Calculated properties

scheelite-type SrZnF4
functional: HSEsol
net moment: 0.00 μB per atom

La3Tl5 (space group Cmcm)
functional: DFT (PBE)
net moment: 0.00 μB per atom

In2SnI4 (space group Pbam)
functional: r²SCAN+rVV10
net moment: 0.00 μB per atom

Na2NiF5 (space group P4/m)
functional: r²SCAN+U
net moment: 0.00 μB per atom

La4In2O9 (space group C2/m)
functional: r2SCAN meta-GGA
net moment: 0.00 μB per atom

Ta2Al (space group Cmmm)
functional: DFT (PBE)
net moment: 0.00 μB per atom

YNi4In (space group F-43m)
functional: DFT (PBE)
net moment: 0.00 μB per atom

CsAgPdBr6 (space group F-43m)
functional: r²SCAN+rVV10
net moment: 0.00 μB per atom

VAlNAs (space group P3m1)
functional: DFT (PBEsol)
net moment: 0.51 μB per atom

Sr2Pd2Cd (space group Immm)
functional: r2SCAN meta-GGA
net moment: 0.00 μB per atom

Li5YbMgBi3 (space group I4mm)
functional: r2SCAN meta-GGA
remark: the magnetic order is undecided
net moment: 0.02 μB per atom

Fe3ZnN (space group R-3m)
functional: r2SCAN meta-GGA
remark: the magnetic order is undecided
net moment: 0.00 μB per atom
expt.: Fe3ZnN (Pm-3m): saturation moment per atom 0.9576 μB (5 K, magnetometry)

α-Y2TiO5
functional: r²SCANh
net moment: 0.00 μB per atom

Ni2MnO4 (space group Cmmm)
functional: r2SCAN meta-GGA
net moment: 0.43 μB per atom

NaAlSeS (space group Cc)
functional: r2SCAN meta-GGA
net moment: 0.00 μB per atom

Ta2RuPd2 (space group Immm)
functional: DFT (PBE)
net moment: 0.00 μB per atom

BaNiO2 (space group Fdd2)
functional: r²SCAN+U
net moment: 0.00 μB per atom

KAuPo (space group P63/mmc)
functional: r2SCAN meta-GGA
net moment: 0.00 μB per atom

SrCa2Mg6N6 (space group P-3m1)
functional: r2SCAN meta-GGA
net moment: 0.00 μB per atom

CaCu2 (space group Imma)
functional: r2SCAN meta-GGA
net moment: 0.00 μB per atom

Zr5Ta2B13 (space group P-6m2)
functional: DFT (PBE)
net moment: 0.00 μB per atom

Tl2AcAuTe3 (space group R3m)
functional: r²SCAN+rVV10
net moment: 0.00 μB per atom

barium titanium selenide (BaTiSe3) (space group P63mc)
functional: r²SCAN+rVV10
net moment: 0.00 μB per atom

cesium tetrachloropalladate(II) (Cs2PdCl4) (space group P4/mmm)
functional: r²SCAN+rVV10
net moment: 0.00 μB per atom